Computed values

Calculations on Co7PdSi8 in P-1, triclinic (spin polarization neglected) with r2SCAN yield a volume of 11.8 Å³/atom.

Calculations on half-Heusler NbRhSn with SCAN yield a volume of 19.3 Å³/atom. In the lab, it shows a volume of 19.21 Å³/atom (diffraction).